First-principles data

Experiment gives ZnO (P63mc) a volume of 11.90 Å³/atom (298 K, diffraction). According to rigid-ion Morse (force field), B1 ZnO has a V/N of 9.1 Å³ per atom.

According to DFT (r2SCAN), the (101) surface of VCoP (Pnma) has a surface energy γ of 2.50 J m⁻².

At the TM level, HfIr3 (Pm-3m) shows an average DOS within approximately ±0.2 eV of the Fermi level of 0.676 states/eV per atom and an avg. Fermi velocity v_F of 4.956 10⁵ m/s.

According to r²SCAN+rVV10, Nb3Tc2 (I4/mmm, #139) has a ΔE_f of -0.36 eV per atom.